Simulation summary

Formula & Symmetry & Method & Remark & Highest-frequency Γ mode without LO–TO splitting [cm^-1] & observed \\
\hline
silver(II) sulphate (AgSO$_{4}$) & #2 & PET-OMAD-S (machine-learned potential) & without LO-TO splitting & 1071 & AgSO4 (beta, monoclinic CuSO4-related, P21/c): highest zone-centre phonon 1184 cm⁻¹ (powder, Raman spectroscopy) \\
SrCaZnSbAs & #36 & r2SCAN+rVV10 & without LO-TO splitting & 235 & - \\